Sr2SeS (P4/mmm, tetragonal) | r2SCAN+rVV10 | stiffness matrix element C11 92.1 GPa | stiffness matrix element C12 42.0 GPa | stiffness matrix element C13 16.4 GPa | stiffness matrix element C33 118 GPa | stiffness matrix element C44 24.9 GPa | stiffness matrix element C66 50.7 GPa
LiCaNp2O8 (Cm, monoclinic) | r2SCAN+U | energy above hull (E_hull) 67 meV atom⁻¹ | crystal density 6.55 g/cc
NaZn(BH4)3 (P21/c, monoclinic) | DFT (r2SCAN) | energy above hull (E_hull) 15 meV atom⁻¹ | cohesion energy 3.07 eV/atom | crystal density 1.36 g/cc
SrRh4As12 (Im-3) | DFT (r2SCAN) | total e–ph coupling constant 0.69 | Σλ_ν/λ for the three lowest phonon branches (ν = 1–3) 9 % | critical temperature for superconductivity 4.9 K | superconducting Tc from anisotropic theory 5.4 K | McMillan superconducting critical temperature 5.3 K | superconducting transition temperature from the Allen–Dynes formula 5.5 K
YMnAlS4 (Imma, orthorhombic), T/K = 600 | DFT (r2SCAN) | grain-interior phonon thermal conductivity parallel to a at 100 nm grain size 1.3 W/(m·K) | lattice thermal conductivity along the b axis within a single 100 nm grain 1.6 W/(m·K) | intragranular κ_lat along the c axis (grain size 100 nm) 1.3 W/(m·K)
Ag5MgSbO6 (P-31c, trigonal) | DFT (r2SCAN) | energy above hull (E_hull) 0.0 meV atom⁻¹ | cohesion energy 3.77 eV/atom | crystal density 7.49 g/cc | formation energy with SOC -1.024 eV/atom
Ca5Ge2As (I4/mcm, tetragonal) | DFT (r2SCAN) | V_zz(Ge) 13.2 ×10²¹ V/m² | asymmetry parameter of the electric field gradient at Ge 0.28 | magnitude of e²qQ/h at the Ge site 62.6 MHz | highest nuclear quadrupole resonance frequency of germanium 10.4 MHz | V_zz(As) 1.56 ×10²¹ V/m²
MoCu3Se4 (P-43m, cubic) | PBEsol+DMFT | max. long-lived d moment (PM state) 0.657 μB | largest instantaneous d-shell magnetic moment 1.846 μB | m*/m_band 1.371
skutterudite Co2Ge3S3 (11-20) (R-3, rhombohedral), terminated by half a plane of S over Ge | DFT (r2SCAN) | vacuum work function 4.77 eV
Cs15Ca16RhI16Br32 (Cm, monoclinic) | r2SCAN0 | computed band gap E_g 4.69 eV
TlFeCl3 (thallium iron trichloride) (C2/m, monoclinic) | r2SCAN+U+rVV10 | Fe spin moment magnitude (with SOC) 3.47 μB
Au2PoS (Cm, monoclinic) | hybrid DFT (HSE06) | computed E_g^SOC 0.00 eV
Pd12Te (10-11) (R-3, rhombohedral) | DFT (PBEsol) | specific surface energy 1.68 J/m²
CaAg2GeF8 (P2/m, monoclinic) | DFT (r2SCAN) | electron mass 11° off the ab-plane normal 0.54 m_e | electron effective mass along the b axis 0.59 m_e | effective electron mass at 11° to the a direction 0.64 m_e
KUCl4 (C2/c, monoclinic) | hybrid DFT (HSE06) | computed band gap E_g 0.85 eV
Lu6IrBr10 (P-1, triclinic) | r2SCAN+rVV10 | average volume per atom 29.4 A^3/atom
Ag2CdSiSe2S2 (100) (C2, monoclinic) | the study of adsorption in HSE06+D4 (starting from r2SCAN's structures) | ΔE_ads(CO) at the HSE06-D4 level -0.28 eV
Zr2CrWTa4C8 (P-1, triclinic) | PBEsol+DMFT | computed band gap E_g 0.00 eV
CaLaIr2Ga (Imm2, orthorhombic) | DFT (r2SCAN) | La 5d PDOS per atom integrated over occupied states 2.3 | DOS-weighted average of E − E_F over occupied La 5d states -2.64 eV | La 4f PDOS per atom integrated over occupied states 0.2 | DOS-weighted average of E − E_F over occupied La 4f states -1.88 eV | Ir 5d PDOS per atom integrated over occupied states 8.2 | DOS-weighted average of E − E_F over occupied Ir 5d states -2.36 eV
Cs2MgNp2S6 (C2/m) | hybrid DFT (HSE06) | computed E_g^dir 2.57 eV
NdIrSi3 (I4mm) | r2SCAN + spin-orbit coupling (remark: The undoped crystal's own electrons and holes change the coefficient by 10 μV/K or more up to 10²¹ per cm³ at 300 K, up to 10²¹ at 600 K and up to 10²¹ at 900 K, and the second set's often at heavier doping and lower temperature too. Those values hang on the overlap, and on giving electrons and holes the same relaxation time. In the DFT code and without spin-orbit coupling, HSE06 gives these bands no gap) | relaxation-time-normalized electrical conductivity of the undoped crystal parallel to the a axis at 300 K 330 ×10¹⁸ per Ω m s | relaxation-time-normalized electrical conductivity of the undoped crystal parallel to the a axis at 600 K 330 ×10¹⁸ per Ω m s | relaxation-time-normalized electrical conductivity of the undoped crystal parallel to the a axis at 900 K 340 ×10¹⁸ per Ω m s | undoped electrical conductivity over relaxation time along the c axis at 300 K 310 ×10¹⁸ per Ω m s | undoped electrical conductivity over relaxation time along the c axis at 600 K 310 ×10¹⁸ per Ω m s | undoped electrical conductivity over relaxation time along the c axis at 900 K 310 ×10¹⁸ per Ω m s
CoPdAs6 (C2/m) | DFT (r2SCAN) | Fermi-level DOS projected onto Co 3d orbitals (per eV per Co atom) 0.81 | Fermi-level DOS projected onto Pd 4d orbitals (per eV per Pd atom) 0.42 | Fermi-level DOS projected onto As 4s orbitals (per eV per As atom) 0.072 | Fermi-level DOS projected onto As 4p orbitals (per eV per As atom) 0.22
CsAgTiO3 (C2/c, monoclinic) | DFT (r2SCAN) | O 2p PDOS per atom integrated over occupied states 5.0 | normalized first moment of the occupied O 2p projected density of states about the VBM -2.64 eV
SrAg3Au2 (P6/mmm) | DFT (r2SCAN) | imaginary dielectric function ε_2 (interband only) at 3 eV 2.9 | imaginary dielectric function ε_2 (interband only) at 5 eV 4.3
Mg2Ni2Ta2O9 (P-3c1, trigonal), gap: HSE06, wavelength: 589, thickness: 500 | r2SCAN+U with independent particles and HSE06's gap, at long wavelengths | static refractive index in the independent-particle approximation 2.01 | Δn(ω→0) in the IPA 0.050
Sr4BiO3 (R-3m, rhombohedral) | r2SCAN+rVV10 | net magnetic moment μ 0.00 Bohr magnetons per atom
Co3MnTe4 (P-43m, cubic) | DFT (r2SCAN) | net magnetic moment μ 0.00 Bohr magnetons per atom
La8Co3Pd2 (C2/m, monoclinic) | DFT (r2SCAN) | plasma energy ħω_p 2.19 eV | √⟨v_F²⟩ 2.61 ×10⁵ m/s | resistivity–mean free path product (ρλ) 29.5 ×10⁻¹⁶ Ω m² | lowest plasma frequency ω_p 1.89 eV | maximum plasma frequency 2.34 eV | product of resistivity and electron mean free path along the most favourable axis 25.1 ×10⁻¹⁶ Ω m²
Hf2ZrNi2Pd2As4 (Fmm2, orthorhombic) | DFT (LDA) | computed band gap E_g 0.34 eV
Sr3Fe2GeO9 (P-3m1) | r2SCAN+U | B_0 161 GPa
WSeS (tungsten sulfoselenide) (P-6m2, hexagonal) | hybrid DFT (HSE06) | computed band gap E_g 1.18 eV; vs lab value: WSeS (P3m1): optical gap 1.9 eV (film, 1 layer, 0 K, photoluminescence)
pyrite-type magnesium peroxide, manganese atom occupying a magnesium lattice site, site fraction 1/16 | hybrid DFT (HSE06) | computed widest gap in the density of states around E_F 4.814 eV | computed ε(lowest unoccupied) − ε(highest occupied) 4.814 eV | total magnetization of the cell 5 μB | max. atomic spin moment m_s 4.414 μB; vs lab value: MgO2 (Pa-3): optical gap 4.41 eV (nanostructure, UV-Vis absorption)